Computed values

crystal, space group, system, method, result, expt.
Na₂TiGeS₅, "Cmc2₁, orthorhombic", -, r2SCAN, shortest Ge–S distance 2.13 Å; shortest Ti–S distance 2.18 Å; shortest Na–S distance 2.83 Å, -
silver gallium disulfide (AgGaS₂), "Pna2₁, orthorhombic", -, r2SCAN, pressure derivative of the highest mode frequency 6.6 cm-1/GPa; −d ln ω_max/d ln V 1.18; minimum mode Grüneisen parameter for frequencies at or above 50 cm-1 -0.2; bulk modulus 67 GPa, "AgGaS2 (I-42d): bulk modulus = 60 GPa (give or take 8, by high-pressure x-ray diffraction)"
PbOs(PO₄)₂, "C2/m, monoclinic", -, r2SCAN, number of 3p electrons per phosphorus atom in filled states 1.0; centre of gravity of the occupied P 3p states with respect to the top of the valence band -7.32 eV; number of 2p electrons per oxygen atom in filled states 5.0; centre of gravity of the occupied O 2p states with respect to the top of the valence band -5.21 eV, -
zinc fluorogermanate (ZnGeF₆), "R3̄, rhombohedral", "(0001) facet, terminated by half a layer of Zn, with 3 F beneath", r2SCAN, occupied surface-state energy relative to the VBM 0.56 eV; direction-averaged surface stress (tensile positive) -0.4 N/m, -